MgFeIr2 in Fm-3m by DFT-r2SCAN -> shear modulus 109 GPa, Young's modulus 278 GPa
Zr7In3 in C2/m by DFT-r2SCAN -> shear modulus 40.8 GPa, Young's modulus 107 GPa, transverse contraction ratio 0.32, crystal density 7.30 g/cm³, hydrostatic bulk modulus 97.7 GPa, universal anisotropy index A^U 1.4
Y4ZnTe3 in Cmmm by r2SCAN+rVV10 -> shear modulus 34 GPa, Young's modulus 86 GPa
Sr-celsian (SrAl2Si2O8) in C2/c by DFT-r2SCAN -> shear modulus 31.6 GPa, Young's modulus 85.1 GPa, transverse contraction ratio 0.34, crystal density 3.07 g/cm³, hydrostatic bulk modulus 91.2 GPa, universal anisotropy index A^U 2.9 [observed: density = 3.08 g/cm³ (monocelsian), bulk modulus = 84 GPa (monoclinic feldspar, single crystal, single-crystal XRD in diamond-anvil cell)]
AgPO4 in C2/c by DFT-r2SCAN -> shear modulus 21.0 GPa, Young's modulus 51.9 GPa, transverse contraction ratio 0.23, crystal density 4.09 g/cm³, hydrostatic bulk modulus 28.5 GPa, universal anisotropy index A^U 6.0
K3Ta12O31 in Pm by DFT-r2SCAN -> shear modulus 88 GPa, Young's modulus 229 GPa
Co2P2O7 in P21/c by r2SCAN+U -> shear modulus 56 GPa, Young's modulus 144 GPa
KFePdO4 in P2/m by r2SCAN+U -> shear modulus 42.1 GPa, Young's modulus 108 GPa, transverse contraction ratio 0.28, crystal density 4.42 g/cm³, hydrostatic bulk modulus 74.4 GPa, universal anisotropy index A^U 2.4
Cs4BiFeO6 in Amm2 by r2SCAN+U -> shear modulus 17 GPa, Young's modulus 46 GPa
Fe3Sb(PO4)4 in Pm by r2SCAN+U -> shear modulus 39.7 GPa, Young's modulus 92.6 GPa, transverse contraction ratio 0.17, crystal density 3.84 g/cm³, hydrostatic bulk modulus 46.1 GPa, universal anisotropy index A^U 0.21
Gd5Sn3O in I4/mcm by DFT-r2SCAN -> shear modulus 42.9 GPa, Young's modulus 106 GPa, transverse contraction ratio 0.24, crystal density 8.09 g/cm³, hydrostatic bulk modulus 67.4 GPa, universal anisotropy index A^U 0.14
monoclinic TaTe2 in C2/m by r2SCAN+rVV10 -> shear modulus 26 GPa, Young's modulus 65 GPa
ThCr2Ge2 in I4/mmm by DFT-r2SCAN -> shear modulus 62.2 GPa, Young's modulus 156 GPa, transverse contraction ratio 0.26, crystal density 8.42 g/cm³, hydrostatic bulk modulus 108 GPa, universal anisotropy index A^U 0.04
Sr3Ga2(SeO3)6 in R-3c by DFT-r2SCAN -> shear modulus 28.9 GPa, Young's modulus 74.1 GPa, transverse contraction ratio 0.28, crystal density 4.46 g/cm³, hydrostatic bulk modulus 54.0 GPa, universal anisotropy index A^U 0.82
Zr4O5N2 in P1 by DFT-r2SCAN -> shear modulus 80 GPa, Young's modulus 213 GPa
Cu3Nb2O8 in P-1 by r2SCAN+U -> shear modulus 55 GPa, Young's modulus 143 GPa
BaMn2P2 in I4/mmm by DFT-r2SCAN -> shear modulus 36.2 GPa, Young's modulus 88.9 GPa, transverse contraction ratio 0.23, crystal density 4.82 g/cm³, hydrostatic bulk modulus 54.6 GPa, universal anisotropy index A^U 0.35
CsCeS2 in R-3m by r2SCAN+rVV10 -> shear modulus 23.4 GPa, Young's modulus 59.1 GPa, transverse contraction ratio 0.26, crystal density 4.44 g/cm³, hydrostatic bulk modulus 41.8 GPa, universal anisotropy index A^U 0.66
Pt5Cu in C2/m by DFT-r2SCAN -> shear modulus 71 GPa, Young's modulus 195 GPa